Computed values

DFT (r2SCAN) gives InGaWO6 in P-31c a constant-volume heat capacity at 50 K of 25.2 J/(mol K), a constant-volume heat capacity at 100 K of 66.6 J/(mol K), a constant-volume heat capacity at 200 K of 130.5 J/(mol K), a constant-volume heat capacity at 298 K of 167.4 J/(mol K), a constant-volume heat capacity at 600 K of 207.0 J/(mol K) and a constant-volume heat capacity at 1000 K of 217.8 J/(mol K).
r2SCAN+rVV10 predicts that ordered Ba0.75Ca0.25S in Cmmm has a constant-volume heat capacity at 50 K of 17.6 J/(mol K), a constant-volume heat capacity at 100 K of 34.8 J/(mol K), a constant-volume heat capacity at 200 K of 45.2 J/(mol K), a constant-volume heat capacity at 298 K of 47.6 J/(mol K), a constant-volume heat capacity at 600 K of 49.4 J/(mol K) and a constant-volume heat capacity at 1000 K of 49.6 J/(mol K).
r2SCAN+rVV10 gives melt-quenched amorphous As-Se-Ge (40 at.% Se and 13 at.% Ge, balance As) (remark: a learned potential made the glass) a vibrational contribution to the entropy at 300 K of 4.75 k_B per atom and a zero-point energy per atom of 27.9 meV atom⁻¹.
PBEsol+DMFT predicts that VNi2Si3 in Fmmm has an electronic specific heat coefficient of 23.310 mJ/(mol K²).
DFT (r2SCAN) gives Y3Mg3Co in Fd-3m a distance to the convex hull of 43 meV atom⁻¹, a crystal binding energy relative to isolated atoms of 3.25 eV/atom, an electronic DOS g(EF) of 0.81 per eV per atom, a bare Sommerfeld coefficient of 13.37 mJ/(mol K²) and a ρ_calc of 3.72 g/cm^3.
DFT (r2SCAN) predicts that Hf5O2N5 in C2/m has a distance to the convex hull of 60 meV atom⁻¹, a crystal binding energy relative to isolated atoms of 7.44 eV/atom, an electronic DOS g(EF) of 0.08 per eV per atom, a bare Sommerfeld coefficient of 2.2 mJ/(mol K²), a ρ_calc of 11.86 g/cm^3 and a formation energy per atom including spin-orbit coupling of -2.315 eV/atom.
DFT (r2SCAN) gives Sr2Ag2ZrS5 in C2/m a lattice vibrational entropy at 50 K of 61 J/(mol K), a lattice vibrational entropy at 100 K of 147 J/(mol K), a lattice vibrational entropy at 200 K of 281 J/(mol K), a lattice vibrational entropy at 298 K of 372 J/(mol K), a lattice vibrational entropy at 600 K of 541 J/(mol K) and a lattice vibrational entropy at 1000 K of 667 J/(mol K).
DFT (r2SCAN) gives ordered Mg0.5Zn1.5Ga in Immm a distance to the convex hull of 36 meV atom⁻¹, a crystal binding energy relative to isolated atoms of 2.02 eV/atom, an electronic DOS g(EF) of 0.26 per eV per atom, a bare Sommerfeld coefficient of 1.80 mJ/(mol K²) and a ρ_calc of 5.91 g/cm^3.
r2SCAN+rVV10 predicts that amorphous Sr50Zr50 oxide (remark: a learned potential made the glass) has a vibrational contribution to the entropy at 300 K of 2.75 k_B per atom and a zero-point energy per atom of 58.2 meV atom⁻¹.
r2SCAN+U predicts that BaV(SO4)2 in R-3 has a lattice vibrational entropy at 50 K of 19 J/(mol K), a lattice vibrational entropy at 100 K of 66 J/(mol K), a lattice vibrational entropy at 200 K of 154 J/(mol K), a lattice vibrational entropy at 298 K of 224 J/(mol K), a lattice vibrational entropy at 600 K of 384 J/(mol K) and a lattice vibrational entropy at 1000 K of 523 J/(mol K).
DFT (r2SCAN) gives ZrAu4Al2 in Pnma a distance to the convex hull of 36 meV atom⁻¹, a crystal binding energy relative to isolated atoms of 4.28 eV/atom, an electronic DOS g(EF) of 0.36 per eV per atom, a bare Sommerfeld coefficient of 5.88 mJ/(mol K²), a ρ_calc of 12.38 g/cm^3 and a formation energy per atom including spin-orbit coupling of -0.514 eV/atom.
DFT (r2SCAN) gives RuIr2 in I4/mmm a distance to the convex hull of 9 meV atom⁻¹, a crystal binding energy relative to isolated atoms of 6.88 eV/atom, an electronic DOS g(EF) of 0.81 per eV per atom, a bare Sommerfeld coefficient of 5.76 mJ/(mol K²), a ρ_calc of 19.24 g/cm^3 and a formation energy per atom including spin-orbit coupling of -0.044 eV/atom.
DFT (r2SCAN) predicts that Ag3SnP7 in P21/m has a lattice vibrational entropy at 50 K of 40 J/(mol K), a lattice vibrational entropy at 100 K of 111 J/(mol K), a lattice vibrational entropy at 200 K of 232 J/(mol K), a lattice vibrational entropy at 298 K of 323 J/(mol K), a lattice vibrational entropy at 600 K of 502 J/(mol K) and a lattice vibrational entropy at 1000 K of 639 J/(mol K).
DFT (r2SCAN) gives Ni3VSe4 in P-43m a distance to the convex hull of 9 meV atom⁻¹, a crystal binding energy relative to isolated atoms of 4.12 eV/atom, an electronic DOS g(EF) of 0.35 per eV per atom, a bare Sommerfeld coefficient of 6.56 mJ/(mol K²) and a ρ_calc of 5.62 g/cm^3.
r2SCAN, harmonic, at constant volume predicts that PtSi2 in Pnnm has a Cv (r2SCAN, harmonic, T = 298 K) of 65.7 J/(mol K).
DFT (r2SCAN) gives GdCu2In in Fm-3m a distance to the convex hull of 41 meV atom⁻¹, a crystal binding energy relative to isolated atoms of 3.88 eV/atom, an electronic DOS g(EF) of 0.35 per eV per atom, a bare Sommerfeld coefficient of 3.24 mJ/(mol K²) and a ρ_calc of 9.08 g/cm^3.
DFT (r2SCAN) predicts that NiAs-type PtSn has a distance to the convex hull of 0.0 meV atom⁻¹, a crystal binding energy relative to isolated atoms of 5.08 eV/atom, an electronic DOS g(EF) of 0.34 per eV per atom, a bare Sommerfeld coefficient of 1.62 mJ/(mol K²), a ρ_calc of 12.84 g/cm^3 and a formation energy per atom including spin-orbit coupling of -0.572 eV/atom. Experiment gives it a density of 13.18 g/cm³ (niggliite, nickeline group) and a formation enthalpy of -117.2 kJ/mol (298 K, direct calorimetry).
PBEsol+DMFT predicts that Ti2Ge in I4/mmm has an electronic specific heat coefficient of 4.935 mJ/(mol K²).
r2SCAN, harmonic predicts that strontium peroxide (SrO2) in I4/mmm has an upper-to-lower edge frequency ratio of the lowest phonon band gap (r2SCAN, 1 if no gap) of 2.31, a zero-point energy (ZPE) calculated with r2SCAN of 48.5 meV atom⁻¹ and a r²SCAN-calculated S_vib at 298 K of 86.4 J/(mol K). Experimentally, it has a standard entropy of 59 J/(mol K) (298 K).
PET-OMAD-S (machine-learned potential) predicts that alpha-nickel monosulfide (NiS) in P6_3/mmc has a lowest optical phonon frequency at Γ (imaginary shown as negative) of 97.10 cm⁻¹, a mean coefficient of linear thermal expansion at T = 300 K of 20.79 ppm/K, an α⊥c(300 K) of -13.06 ppm/K, an αc at 300 K of 88.48 ppm/K, an average Grüneisen parameter at 300 K of 2.988 and an isobaric heat capacity at 300 K of 49.10 J/(mol K). As measured, NiS (R3m) has a linear thermal expansion coefficient of 14.5 10⁻⁶/K (295 K). As measured, NiS (γ, R3m) has a heat capacity of 47.1 J/(mol K) (298.15 K).
DFT (r2SCAN) gives HfRhZn3 in P2_1/m a distance to the convex hull of 70 meV atom⁻¹, a crystal binding energy relative to isolated atoms of 3.66 eV/atom, an electronic DOS g(EF) of 0.24 per eV per atom, a bare Sommerfeld coefficient of 2.80 mJ/(mol K²), a ρ_calc of 10.31 g/cm^3 and a formation energy per atom including spin-orbit coupling of -0.414 eV/atom.
PBEsol+DMFT gives MoRuCoAl in Pmmm (same cell size and shape as TaRuCoAl) an electronic specific heat coefficient of 37.212 mJ/(mol K²).
PBEsol+DMFT gives Ni3Pb in Pm-3m an electronic specific heat coefficient of 9.516 mJ/(mol K²).
DFT (r2SCAN) gives Ba5Ga3Al2Sn in P-6m2 a distance to the convex hull of 27 meV atom⁻¹, a crystal binding energy relative to isolated atoms of 3.19 eV/atom, an electronic DOS g(EF) of 0.41 per eV per atom, a bare Sommerfeld coefficient of 10.8 mJ/(mol K²), a ρ_calc of 4.94 g/cm^3 and a formation energy per atom including spin-orbit coupling of -0.536 eV/atom.
DFT (r2SCAN) predicts that neodymium disulfide (NdS2) in P2_1/c has a lattice vibrational entropy at 50 K of 8.7 J/(mol K), a lattice vibrational entropy at 100 K of 29.4 J/(mol K), a lattice vibrational entropy at 200 K of 66.3 J/(mol K), a lattice vibrational entropy at 298 K of 92.7 J/(mol K), a lattice vibrational entropy at 600 K of 142.8 J/(mol K) and a lattice vibrational entropy at 1000 K of 180.3 J/(mol K).
r2SCAN+U gives potassium lead hexanitronickelate(II) (K2PbNi(NO2)6) in Fm-3 a lattice vibrational entropy at 50 K of 70 J/(mol K), a lattice vibrational entropy at 100 K of 200 J/(mol K), a lattice vibrational entropy at 200 K of 407 J/(mol K), a lattice vibrational entropy at 298 K of 552 J/(mol K), a lattice vibrational entropy at 600 K of 854 J/(mol K) and a lattice vibrational entropy at 1000 K of 1104 J/(mol K).
DFT (r2SCAN) predicts that ScCu6Al6 in Immm has a distance to the convex hull of 0.0 meV atom⁻¹, a crystal binding energy relative to isolated atoms of 4.14 eV/atom, an electronic DOS g(EF) of 0.24 per eV per atom, a bare Sommerfeld coefficient of 7.4 mJ/(mol K²) and a ρ_calc of 5.43 g/cm^3.
DFT (r2SCAN) gives Ba7Pd5 in C2/m a distance to the convex hull of 38 meV atom⁻¹, a crystal binding energy relative to isolated atoms of 3.38 eV/atom, an electronic DOS g(EF) of 0.50 per eV per atom, a bare Sommerfeld coefficient of 14.0 mJ/(mol K²) and a ρ_calc of 5.61 g/cm^3.
DFT (r2SCAN) predicts that Sc2ZnIn5 in Amm2 has a distance to the convex hull of 78 meV atom⁻¹, a crystal binding energy relative to isolated atoms of 3.01 eV/atom, an electronic DOS g(EF) of 0.42 per eV per atom, a bare Sommerfeld coefficient of 7.92 mJ/(mol K²) and a ρ_calc of 6.99 g/cm^3.
r2SCAN+rVV10 predicts that PtAu2Bi6 in P-31m has a distance to the convex hull of 65 meV atom⁻¹, a crystal binding energy relative to isolated atoms of 3.25 eV/atom, an electronic DOS g(EF) of 0.45 per eV per atom, a bare Sommerfeld coefficient of 9.54 mJ/(mol K²), a ρ_calc of 12.02 g/cm^3 and a formation energy per atom including spin-orbit coupling of 0.013 eV/atom.
DFT (r2SCAN) predicts that CrMn2Ru5 in Cm has a distance to the convex hull of 77 meV atom⁻¹, a crystal binding energy relative to isolated atoms of 5.18 eV/atom, an electronic DOS g(EF) of 0.90 per eV per atom, a bare Sommerfeld coefficient of 17.04 mJ/(mol K²) and a ρ_calc of 10.32 g/cm^3.
PBEsol+DMFT gives YFe2GeP in I4mm (-1.2% uniaxial strain along [110]) an electronic specific heat coefficient of 8.365 mJ/(mol K²).